Crystal, Space group, System, Method, Remark, Volume [Å³ per atom], experiment
Pb2SnSTeSe, C2, -, HSE12, -, 30, -
Cu13P2, P-1, -, r²SCAN, -, 12, -
Bi2TeO6, "Aea2, no. 41", -, HSE, -, 14, -
Cu2Pt5W, "I4/mmm, no. 139", -, r²SCAN, -, 14, -
YTOS, "I4/mmm, no. 139", -, r²SCAN, -, 15, -
magnesium sulfide, "R3m, no. 160", -, SG4, -, 22, MgS (Fm-3m): volume 17.61 Å³/atom (diffraction)
CoCu2AgF8, "P1, no. 1", -, r2SCAN+U+rVV10, -, 12, -
karelianite (vanadium sesquioxide), -, +1% (11-20) biaxial strain, PET-OMat-S (machine-learned potential), doubtful: it relaxed to a cell whose proportions differ from the given one's by over 8%, 11, unstrained V2O3 (R-3c): volume 9.88 Å³/atom (diffraction)